DFT results

Sr2SmNbO6 [P21/c] by DFT-r2SCAN => phonon contribution to the entropy (T = 50 K) 20 J/(mol K), phonon contribution to the entropy (T = 100 K) 70 J/(mol K), phonon contribution to the entropy (T = 200 K) 167 J/(mol K), phonon contribution to the entropy (T = 298 K) 243 J/(mol K), phonon contribution to the entropy (T = 600 K) 399 J/(mol K), phonon contribution to the entropy (T = 1000 K) 522 J/(mol K)
Ga2Te5 (digallium pentatelluride) [I4/m, No. 87] by DFT-r2SCAN => entropy S at T = 298.15 K 307.30 J/(mol K)
BaAl2S4 (barium thioaluminate) [I422, No. 97] by DFT-r2SCAN => entropy S at T = 298.15 K 197.61 J/(mol K)
BaPd5Bi2 [Immm, No. 71] by DFT-r2SCAN => E above hull 66 meV atom⁻¹, cohesive energy per atom 3.79 eV atom⁻¹, DOS at E_F 0.48 per eV per atom, bare Sommerfeld coefficient 9.12 mJ/(mol K²), mass density 10.26 g/cc, SOC-corrected formation energy -0.372 eV atom⁻¹
Y2V2Ge2C [I4/mmm] by DFT-r2SCAN => E above hull 7 meV atom⁻¹, cohesive energy per atom 5.50 eV atom⁻¹, DOS at E_F 0.55 per eV per atom, bare Sommerfeld coefficient 9.10 mJ/(mol K²), mass density 5.90 g/cc
CaCo2SiP [Fmm2] by PBEsol+DMFT => electronic heat capacity coefficient 10.755 mJ/(mol K²)
Ta5WMo4 [P4/mmm, No. 123] by DFT-r2SCAN => E above hull 6 meV atom⁻¹, cohesive energy per atom 7.20 eV atom⁻¹, DOS at E_F 0.64 per eV per atom, bare Sommerfeld coefficient 15.1 mJ/(mol K²), mass density 14.67 g/cc, SOC-corrected formation energy -0.182 eV atom⁻¹
TaReSi [Ima2, No. 46] by DFT-r2SCAN => E above hull 0.0 meV atom⁻¹, cohesive energy per atom 7.27 eV atom⁻¹, DOS at E_F 0.27 per eV per atom, bare Sommerfeld coefficient 1.89 mJ/(mol K²), mass density 14.71 g/cc, SOC-corrected formation energy -0.533 eV atom⁻¹; vs experimental value: Sommerfeld coefficient 5.37 mJ/(mol K²) (below 15 K, from the heat capacity, on a polycrystal)
Mg2VF6 [P42/mnm, No. 136] by r²SCAN+U => constant-volume heat capacity at 50 K 18.9 J/(mol K), constant-volume heat capacity at 100 K 71.1 J/(mol K), constant-volume heat capacity at 200 K 148.5 J/(mol K), constant-volume heat capacity at 298 K 182.7 J/(mol K), constant-volume heat capacity at 600 K 212.4 J/(mol K), constant-volume heat capacity at 1000 K 220.5 J/(mol K)
IrCo2Al4 [Cmmm] by PBEsol+DMFT => electronic heat capacity coefficient 8.456 mJ/(mol K²)
RuZn4 [I4/m, No. 87] by PBEsol+DMFT => electronic heat capacity coefficient 6.990 mJ/(mol K²)
Sc2FeRh5 [Pbam] by DFT-r2SCAN => E above hull 22 meV atom⁻¹, cohesive energy per atom 5.62 eV atom⁻¹, DOS at E_F 0.72 per eV per atom, bare Sommerfeld coefficient 13.60 mJ/(mol K²), mass density 9.27 g/cc
V7Mo2 [C2/m, No. 12] by DFT-r2SCAN => E above hull 9 meV atom⁻¹, cohesive energy per atom 4.95 eV atom⁻¹, DOS at E_F 1.30 per eV per atom, bare Sommerfeld coefficient 27.63 mJ/(mol K²), mass density 7.36 g/cc
Mg4AgIn2 [Cmmm, No. 65] by DFT-r2SCAN => E above hull 73 meV atom⁻¹, cohesive energy per atom 2.16 eV atom⁻¹, DOS at E_F 0.31 per eV per atom, bare Sommerfeld coefficient 5.18 mJ/(mol K²), mass density 4.57 g/cc
Ag [P63/mmc] by a learned potential, harmonic, at constant volume, on a structure that the potential relaxed and DFT didn't => harmonic heat capacity at 298 K by a learned potential 24.3 J/(mol K); vs experimental value: Ag (fcc, Fm-3m): heat capacity 25.351 J/(mol K) (298 K)
SrNbIr [P4/nmm, No. 129], (100) slab, 4.5 Å film by PBEsol+DMFT => electronic heat capacity coefficient 18.177 mJ/(mol K²)
BaNiAtO6 [C2, No. 5] by r²SCAN+U => phonon contribution to the entropy (T = 50 K) 20.7 J/(mol K), phonon contribution to the entropy (T = 100 K) 60.3 J/(mol K), phonon contribution to the entropy (T = 200 K) 135.9 J/(mol K), phonon contribution to the entropy (T = 298 K) 198.9 J/(mol K), phonon contribution to the entropy (T = 600 K) 334.8 J/(mol K), phonon contribution to the entropy (T = 1000 K) 444.6 J/(mol K)
La3FeSn [P4mm, No. 99] by PBEsol+DMFT => electronic heat capacity coefficient 8.835 mJ/(mol K²)
La6P3TeSe2 [C2/m, No. 12] by r²SCAN+rVV10 => E above hull 11 meV atom⁻¹, cohesive energy per atom 5.71 eV atom⁻¹, DOS at E_F 0.40 per eV per atom, bare Sommerfeld coefficient 11.4 mJ/(mol K²), mass density 5.83 g/cc, SOC-corrected formation energy -2.045 eV atom⁻¹
CoGa2S4 [I-4] by DFT-r2SCAN => phonon contribution to the entropy (T = 50 K) 16.8 J/(mol K), phonon contribution to the entropy (T = 100 K) 56.7 J/(mol K), phonon contribution to the entropy (T = 200 K) 133.0 J/(mol K), phonon contribution to the entropy (T = 298 K) 191.1 J/(mol K), phonon contribution to the entropy (T = 600 K) 305.9 J/(mol K), phonon contribution to the entropy (T = 1000 K) 393.4 J/(mol K)
(ZnO)0.582(Ga2O3)0.227(In2O3)0.191 glass by r²SCAN+rVV10 (remark: a learned potential made the glass) => phonon contribution to the entropy at room temperature 2.66 k_B per atom, phonon zero-point energy 62.6 meV atom⁻¹
monoclinic LiYO2 [P21/c, No. 14] by DFT-r2SCAN => constant-volume heat capacity at 50 K 8.4 J/(mol K), constant-volume heat capacity at 100 K 28.4 J/(mol K), constant-volume heat capacity at 200 K 61.6 J/(mol K), constant-volume heat capacity at 298 K 78.0 J/(mol K), constant-volume heat capacity at 600 K 93.2 J/(mol K), constant-volume heat capacity at 1000 K 97.2 J/(mol K)
Ru2PdAl3 [P4/mmm, No. 123] by DFT-r2SCAN => E above hull 37 meV atom⁻¹, cohesive energy per atom 5.42 eV atom⁻¹, DOS at E_F 0.36 per eV per atom, bare Sommerfeld coefficient 5.10 mJ/(mol K²), mass density 7.96 g/cc
CdAs2 (cadmium diarsenide) [Pna21, No. 33] by r²SCAN+rVV10 => constant-volume heat capacity at 50 K 28.2 J/(mol K), constant-volume heat capacity at 100 K 50.7 J/(mol K), constant-volume heat capacity at 200 K 66.6 J/(mol K), constant-volume heat capacity at 298 K 70.8 J/(mol K), constant-volume heat capacity at 600 K 73.8 J/(mol K), constant-volume heat capacity at 1000 K 74.4 J/(mol K)
IrCoGa2 [P4/mmm, No. 123], (110) slab, 4.2 Å film by PBEsol+DMFT => electronic heat capacity coefficient 47.20 mJ/(mol K²)
orthorhombic CaVO3 by PBEsol+DMFT at 600 K, paramagnetic => correlation-induced mass enhancement calculated with DMFT 1.99, DMFT-calculated electronic heat capacity coefficient per f.u. 12.7 mJ/(mol K²), largest unscreened (instantaneous) local moment along one axis within DMFT 1.58 μB, largest long-lived local moment along one axis in paramagnetic DMFT 0.55 μB, computed energy gap of the paramagnetic state from dynamical mean-field theory 0.0 eV; vs experimental value: Sommerfeld coefficient 9.25 mJ/(mol K²) (below 20 K, by heat-pulse calorimetry, on a polycrystal)
Zn4Se3S [R3m] by DFT-r2SCAN => phonon contribution to the entropy (T = 50 K) 33.6 J/(mol K), phonon contribution to the entropy (T = 100 K) 96.8 J/(mol K), phonon contribution to the entropy (T = 200 K) 202.4 J/(mol K), phonon contribution to the entropy (T = 298 K) 275.2 J/(mol K), phonon contribution to the entropy (T = 600 K) 409.6 J/(mol K), phonon contribution to the entropy (T = 1000 K) 510.4 J/(mol K)
CaCrAl11 [C2/m, No. 12] by DFT-r2SCAN => E above hull 30 meV atom⁻¹, cohesive energy per atom 3.58 eV atom⁻¹, DOS at E_F 0.37 per eV per atom, bare Sommerfeld coefficient 11.4 mJ/(mol K²), mass density 2.91 g/cc
TaNiCo4 [F-43m, No. 216] by PBEsol+DMFT => electronic heat capacity coefficient 69.36 mJ/(mol K²)
Zr2Ru3Al [P4/mmm, No. 123] by DFT-r2SCAN => E above hull 26 meV atom⁻¹, cohesive energy per atom 6.37 eV atom⁻¹, DOS at E_F 0.29 per eV per atom, bare Sommerfeld coefficient 4.14 mJ/(mol K²), mass density 8.86 g/cc
Mg2Pd8Bi [C2/m, No. 12] by DFT-r2SCAN => E above hull 26 meV atom⁻¹, cohesive energy per atom 3.91 eV atom⁻¹, DOS at E_F 0.35 per eV per atom, bare Sommerfeld coefficient 8.9 mJ/(mol K²), mass density 10.46 g/cc, SOC-corrected formation energy -0.384 eV atom⁻¹
RbLiCrO4 [P31c, No. 159] by DFT-r2SCAN => constant-volume heat capacity at 50 K 41.3 J/(mol K), constant-volume heat capacity at 100 K 70.0 J/(mol K), constant-volume heat capacity at 200 K 107.8 J/(mol K), constant-volume heat capacity at 298 K 129.5 J/(mol K), constant-volume heat capacity at 600 K 158.2 J/(mol K), constant-volume heat capacity at 1000 K 168.0 J/(mol K)